formula	symmetry	system	functional	result	measured
NaCdPO<sub>4</sub>	Pnma, orthorhombic	-	r2SCAN+rVV10	volume 13 Å³ per atom	NaCdPO4 (Pna21): volume = 12.71 Å³/atom (diffraction)
ε-InSe	-	ultrathin sheet, 1-layer	PBE+D3(BJ)	cleavage energy 0.3 J/m²	-
BaMnF<sub>6</sub>	R-3m, rhombohedral	-	r2SCAN+U	volume 14 Å³ per atom	-
WC-type ReC	-	-	DFT (r2SCAN)	volume 10 Å³ per atom	-